{"formula": "BaSrCuGe3", "sg": "Fmmm", "xc": "r²SCAN", "size of the Sr NMR quadrupolar coupling CQ [MHz]": 8.21, "highest NQR transition frequency for Sr [MHz]": 1.35, "zz component of the Cu electric-field-gradient tensor in its principal axis system [×10²¹ V/m²]": 4.87, "quadrupole asymmetry parameter for copper": 0.02, "size of the Cu NMR quadrupolar coupling CQ [MHz]": 25.9, "highest NQR transition frequency for Cu [MHz]": 13.0}
{"formula": "SmMg2H7 (001) surface", "sg": "P41212", "case": "top layer a half-occupied layer of H, then Mg, H, SmH3, H, Mg, 2 H, Mg, H, SmH3, H, Mg, 2 H, Mg, H, SmH3, H, Mg and 2 H, from the bulk band edges", "xc": "r²SCAN", "remark": "4f levels left out", "valence band maximum below the vacuum level [eV]": 6.6}
{"formula": "FeB2", "sg": "Pmmn", "xc": "PET-OMat-S (machine-learned potential)", "lowest q = 0 optical phonon frequency ν_opt (minus sign if imaginary) [cm-1]": 235.9}
{"formula": "BaNiC2", "sg": "Amm2", "xc": "r2SCAN + SOC", "remark": "The undoped crystal's own electrons and holes change the coefficient by 10 μV/K or more up to 10¹⁸ per cm³ at 300 K, up to 10²⁰ at 600 K and up to 10²⁰ at 900 K, and the second set's often at heavier doping and lower temperature too. Those values, of which some even have their sign reversed, hang on the gap, and on giving electrons and holes the same relaxation time. r2SCAN usually makes a gap too narrow. HSE06 gives these bands a gap of 0.77 eV", "Seebeck tensor component Scc at 300 K without doping [μV/K]": 275, "Seebeck tensor component Scc at 600 K without doping [μV/K]": 167, "Seebeck tensor component Scc at 900 K without doping [μV/K]": 127}
{"formula": "LaAuZnGa2", "sg": "I-4m2", "xc": "r²SCAN", "ωp [eV]": 5.54, "root mean square (RMS) electron velocity on the Fermi surface [×10⁵ m/s]": 8.33, "ρ0 × λ [×10⁻¹⁶ Ω m²]": 13.9, "lowest free-carrier plasma energy [eV]": 5.25, "plasma frequency along the direction where it is highest [eV]": 6.07, "ρλ product along the best axis [×10⁻¹⁶ Ω m²]": 11.5}
{"formula": "Sc2PtAg", "sg": "Fm-3m", "xc": "r²SCAN", "ωp [eV]": 5.35, "root mean square (RMS) electron velocity on the Fermi surface [×10⁵ m/s]": 5.74, "ρ0 × λ [×10⁻¹⁶ Ω m²]": 10.2}
{"formula": "Ti2VS6", "sg": "P-1", "xc": "r2SCAN+rVV10", "ratio of bulk to shear moduli (K/G)": 1.40, "longitudinal sound velocity vL [km s⁻¹]": 4.89, "transverse acoustic velocity [km s⁻¹]": 2.96, "mean sound velocity vm [km s⁻¹]": 3.27, "Debye characteristic temperature [K]": 366, "theoretical minimum κL [W m⁻¹ K⁻¹]": 0.85}
{"formula": "ordered Hg0.375Cd0.625S", "sg": "R3m", "xc": "AM05", "calculated minimum vertical band gap [eV]": 0.326}
{"formula": "BaSrMgP2", "sg": "Cmc21", "xc": "r2SCAN + SOC", "undoped a-axis Seebeck coefficient at 900 K [μV/K]": -499, "intrinsic Seebeck coefficient along the b axis at 900 K [μV/K]": -247, "Seebeck tensor component Scc at 900 K without doping [μV/K]": 3}
{"formula": "ScWN3", "sg": "P21/m", "xc": "r²SCAN", "C11 [GPa]": 276, "C12 [GPa]": 71.9, "C13 [GPa]": 29.7, "C22 [GPa]": 257, "C23 [GPa]": 64.8, "C33 [GPa]": 167}
{"formula": "MgHg2Zn2Te5", "sg": "R3m", "case": "R3m order with 29% unlike pairs", "xc": "r²SCAN", "volume [Å3/atom]": 32}
{"formula": "Ca2IrO4", "sg": "Pbca", "xc": "r²SCAN", "zz component of the Ca electric-field-gradient tensor in its principal axis system [×10²¹ V/m²]": -2.96, "quadrupole asymmetry parameter for calcium": 0.68, "size of the Ca NMR quadrupolar coupling CQ [MHz]": 2.92, "highest NQR transition frequency for Ca [MHz]": 0.595}
{"formula": "SAt2O6", "sg": "C2/c", "xc": "r2SCAN+rVV10", "formation energy relative to the convex hull [meV atom⁻¹]": 0.0, "mass per unit volume [g/cm³]": 6.06, "ΔHf (incl. SOC) [eV/atom]": -0.851}
{"formula": "NaAgIn2S4", "sg": "I-4", "case": "in the NaAgGa2S4 lattice", "xc": "MACE-MPA-0+D3(BJ) (machine-learned potential)", "lowest q = 0 optical phonon frequency ν_opt (minus sign if imaginary) [cm-1]": -33.02}
{"formula": "Zn12Al17", "sg": "I-43m", "xc": "r²SCAN", "unscreened Drude ħω_p [eV]": 5.83, "position of the lowest plasmon resonance [eV]": 14.75, "plasmonic quality factor −ε1/ε2 at 633 nm": 2.0, "fraction of incident sunlight absorbed by an opaque specimen [%]": 10, "visible transmittance T_vis at a film thickness of 10 nm [%]": 8, "average interband contribution to Im(ε) in the 800–2500 nm range": 150}
{"formula": "Ga2BP3", "sg": "Cmc21", "case": "-1.5% uniaxial deformation along [010]", "xc": "r²SCAN", "static dielectric constant ε0": 11}
{"formula": "Tb12P3Se10", "sg": "P-1", "xc": "r²SCAN", "mass per unit volume [g/cm³]": 7.53, "formation energy ΔEcp relative to the most competing phases [meV atom⁻¹]": -4, "DOS at EF [per eV per atom]": 0.32}
{"formula": "Pd2GeO6", "sg": "Pnnm", "xc": "r²SCAN", "rate of change of the band gap with pressure [meV/GPa]": 21.3, "calculated band-gap deformation potential dE_g/d ln V [eV]": -3.54, "calculated aV (lowest direct gap) [eV]": -4.02, "bulk modulus [GPa]": 167}
{"formula": "CaMnO3", "sg": "Pnma", "xc": "HSE", "calculated bandgap energy [eV]": 2.6, "measured": "band gap 1.55 eV (onset of optical conductivity)"}
{"formula": "In3Sn3Se8", "sg": "R-3m", "case": "Cl substituting for Se (next to 1 In and 3 Sn), 1 in 16", "xc": "PET-OMAD-S (machine-learned potential)", "substitution energy [eV]": -1.1}
{"formula": "Zn3In2Te6", "sg": "R3", "xc": "r2SCAN and r2SCAN+rVV10", "remark": "signs depend on the cell's orientation", "electronic contribution to the Pockels coefficient r33 [pm/V]": -7.04, "electronic contribution to the Pockels coefficient r13 [pm/V]": 1.75, "electronic contribution to the Pockels coefficient r51 [pm/V]": 1.77, "electronic contribution to the Pockels coefficient r11 [pm/V]": -0.80, "electronic contribution to the Pockels coefficient r41 [pm/V]": 0.00, "electronic contribution to the Pockels coefficient r22 [pm/V]": 0.04}
{"formula": "MgP4O11", "sg": "P21/c", "xc": "r2SCAN + SOC", "band gap Eg including spin-orbit coupling (r2SCAN) [eV]": 6.11}
{"formula": "CsGeVCl6", "sg": "P312", "xc": "r2SCAN+U+rVV10", "magnetic moment on the vanadium atom [μB]": 1.78}
{"formula": "GaN/amorphous La0.9Ti0.1O1.55 interface", "xc": "r2SCAN with hybrid band edges", "remark": "a learned potential made the glass", "hole barrier height [eV]": 0.11}
{"formula": "YFe3", "sg": "R-3m", "xc": "r²SCAN", "G [GPa]": 55, "Young's modulus E [GPa]": 142}
{"formula": "RbMnICl2", "sg": "P21/m", "xc": "r2SCAN+U+rVV10", "mean Bader atomic volume of rubidium [Å³]": 29.1, "mean Bader atomic volume of manganese [Å³]": 13.7, "mean Bader atomic volume of iodine [Å³]": 57.7, "mean Bader atomic volume of chlorine [Å³]": 32.7}
{"formula": "TlGeS2", "sg": "Pnma", "xc": "r2SCAN+rVV10", "effective mass of electrons [m0]": 0.52}
{"formula": "Cs2MgSnS4", "sg": "I-4", "xc": "r2SCAN+rVV10", "energy spacing of the two uppermost valence bands [eV]": 0.00}
{"formula": "ScHf3Zr2", "sg": "P-62m", "xc": "GGA-PBEsol", "lowest q = 0 optical phonon frequency ν_opt (minus sign if imaginary) [cm-1]": 95.66}
{"formula": "black P", "sg": "Cmce", "case": "substitutional silicon atom (Si_P), optimal growth conditions for forming the defect", "xc": "r2SCAN+rVV10 with HSE06 band edges", "defect formation energy at mid-gap [eV]": 1.05}
{"formula": "Na2MgPb", "sg": "P63/mmc", "case": "electron carriers", "xc": "r2SCAN + SOC", "remark": "The undoped crystal's own electrons and holes change the coefficient by 10 μV/K or more up to 10²⁰ per cm³ at 300 K, up to 10²⁰ at 600 K and up to 10²⁰ at 900 K, and the second set's often at heavier doping and lower temperature too. Those values, of which some even have their sign reversed, hang on the overlap, and on giving electrons and holes the same relaxation time. r2SCAN can close a real gap. HSE06 gives these bands no gap", "S (300 K, doping 1e+18 cm⁻³) [μV/K]": 1, "S (300 K, doping 1e+19 cm⁻³) [μV/K]": 1, "S (300 K, doping 1e+21 cm⁻³) [μV/K]": -35}
{"formula": "BaSnBi2", "sg": "Cmcm", "xc": "LDA", "remark": "doubtful", "electronic DOS in a window of about ±0.2 eV centered on the Fermi energy [states/eV per atom]": 0.424}